- half-Heusler MgCuBi: DFT-r2SCAN heat capacity at constant pressure at 300 K 74.4 J/(mol K), specific heat at 300 K 0.250 J/(g K), electrons part of heat capacity 0.3 J/(mol K)
- HfNiRhZn (space group I$\bar{4}$m2): DFT-r2SCAN energy above hull 46 meV/atom, cohesive energy 5.10 eV/atom, states at Fermi level 0.31 per eV per atom, unenhanced Sommerfeld coefficient 2.92 mJ/(mol K²), density 11.68 g/cm³, formation energy with spin-orbit coupling -0.626 eV/atom
- trimolybdenum phosphide (Mo3P) (space group I$\bar{4}$2m): DFT-r2SCAN energy above hull 0.0 meV/atom, cohesive energy 5.43 eV/atom, states at Fermi level 0.70 per eV per atom, unenhanced Sommerfeld coefficient 6.64 mJ/(mol K²), density 9.16 g/cm³; vs measured: Sommerfeld coefficient 10.32 mJ/(mol K²) (by heat capacity, on a polycrystal), density 9.14 g/cm³ (tetragonal)
- cobaltic oxide (Co2O3) (space group Ia$\bar{3}$): PBEsol+DMFT electronic heat capacity coefficient γ 29.945 mJ/(mol K²)
- AgCr$_2$S$_4$ (space group Fd$\bar{3}$m): DFT-r2SCAN energy above hull 5 meV/atom, cohesive energy 3.89 eV/atom, states at Fermi level 0.37 per eV per atom, unenhanced Sommerfeld coefficient 6.16 mJ/(mol K²), density 4.33 g/cm³
- Hf$_3$TaFe$_4$(110) (space group P4/mmm), 4.3 Å film: PBEsol+DMFT electronic heat capacity coefficient γ 52.184 mJ/(mol K²)
- VFeIrPt (space group Pmmm): PBEsol+DMFT electronic heat capacity coefficient γ 13.156 mJ/(mol K²)
- Y$_2$RhSnSi (space group C2/m): DFT-r2SCAN energy above hull 45 meV/atom, cohesive energy 5.31 eV/atom, states at Fermi level 0.52 per eV per atom, unenhanced Sommerfeld coefficient 6.10 mJ/(mol K²), density 6.52 g/cm³, formation energy with spin-orbit coupling -0.991 eV/atom